{"formula": "Ti₂ReIr", "sg": "#123", "xc": "r²SCAN", "volume [Å³/atom]": 15}
{"formula": "CoPdNi₂", "sg": "#160", "case": "+2.4% isotropic strain within the (0001) plane", "xc": "EAM (force field)", "volume [Å³/atom]": 13}
{"formula": "Cr3MnNi12", "sg": "P4/mmm", "xc": "r²SCAN", "volume [Å³/atom]": 11}
{"formula": "La₄Cu₆MnS₁₀", "sg": "#2", "xc": "optB88-vdW", "volume [Å³/atom]": 19, "observed": "volume 19.36 Å³/atom (diffraction)"}
{"formula": "Mo₃Fe₂", "sg": "#123", "xc": "SevenNet-l3i5 (machine-learned potential)", "volume [Å³/atom]": 14}
{"formula": "LaNiAs", "sg": "#109", "xc": "rev-vdW-DF2", "volume [Å³/atom]": 20}
{"formula": "C₁₂H₁₈O₄", "sg": "#9", "xc": "r²SCAN+rVV10", "volume [Å³/atom]": 8}
{"formula": "MgNiCo5O12", "sg": "P1", "xc": "r²SCAN+U+rVV10", "volume [Å³/atom]": 10}
{"formula": "Sr3Au4Zn4", "sg": "Immm", "xc": "r²SCAN", "volume [Å³/atom]": 23}
{"formula": "NiAs-type AlAs", "xc": "OFR2", "volume [Å³/atom]": 18, "observed": "AlAs (F-43m): volume 22.67 Å³/atom (diffraction)"}
{"formula": "RbRhF₄", "sg": "#140", "xc": "r²SCAN", "volume [Å³/atom]": 16}
{"formula": "Sr₂HgGe", "sg": "#225", "xc": "PBEsol", "volume [Å³/atom]": 29}
{"formula": "C₆H₄ClNO₂", "sg": "#2", "case": "at 4.5 gigapascals", "xc": "rVV10", "volume [Å³/atom]": 9, "observed": "C6H4ClNO2 (P-1) at ambient pressure: volume 11.01 Å³/atom (90 K, diffraction)"}
{"formula": "Y₃Pt₃Sn", "sg": "#63", "xc": "r²SCAN", "remark": "doubtful: it relaxed to a cell whose proportions differ from the given one's by over 8%", "volume [Å³/atom]": 23}
{"formula": "ordered SrGa₀.₅Al₃.₅", "sg": "#115", "xc": "SevenNet-0 (machine-learned potential)", "volume [Å³/atom]": 22}
{"formula": "AuCu", "sg": "#221", "xc": "LDA", "volume [Å³/atom]": 14, "observed": "AuCu (P4/mmm): volume 14.39 Å³/atom (diffraction)"}
{"formula": "Sn2PbSi5", "sg": "P-42m", "case": "-0.75% uniaxial strain along [001]", "xc": "GFN1-xTB (tight binding)", "volume [Å³/atom]": 27}
{"formula": "NOClF₄", "sg": "#108", "xc": "PET-OMAD-S+D3(BJ) (machine-learned potential)", "volume [Å³/atom]": 14}
{"formula": "WO₂", "sg": "#33", "xc": "r²SCAN+U", "volume [Å³/atom]": 11, "observed": "WO2 (P21/c): volume 11.09 Å³/atom (diffraction)"}
{"formula": "NaHg2GaS4", "sg": "I-42m", "xc": "PBEsol", "volume [Å³/atom]": 24}
{"formula": "Mn₂Fe₂Ni", "sg": "#107", "case": "-0.5% uniaxial strain parallel to [001]", "xc": "HSE06", "volume [Å³/atom]": 14}
{"formula": "TaWMo₂Se₈", "sg": "#187", "xc": "r²SCAN+rVV10", "volume [Å³/atom]": 21}
{"formula": "AgCoIO₆", "sg": "#5", "xc": "r²SCAN", "volume [Å³/atom]": 12}
{"formula": "CuGe₂P₃", "sg": "#44", "xc": "PBEsol", "volume [Å³/atom]": 19}
{"formula": "Zr₂Fe₇", "sg": "#12", "xc": "PBEsol", "volume [Å³/atom]": 13}
{"formula": "Zr₃FeGa₃Ge₂", "sg": "#189", "xc": "r²SCAN", "volume [Å³/atom]": 17}
{"formula": "Sc4PdGa12", "sg": "Im-3m", "xc": "r²SCAN", "volume [Å³/atom]": 17}
{"formula": "Sc5AsS4", "sg": "Immm", "xc": "r²SCAN+rVV10", "volume [Å³/atom]": 18}
{"formula": "Ca₂YAu", "sg": "#99", "xc": "r²SCAN", "volume [Å³/atom]": 32}
{"formula": "SnPb₄S₂Te₃", "sg": "#107", "xc": "PBEsol", "volume [Å³/atom]": 30}
{"formula": "InGaAlN₃", "sg": "#156", "case": "at 10 gigapascals", "xc": "r²SCAN", "volume [Å³/atom]": 12}
{"formula": "Ba₂AuTe₃", "sg": "#63", "xc": "r²SCAN+rVV10", "volume [Å³/atom]": 36}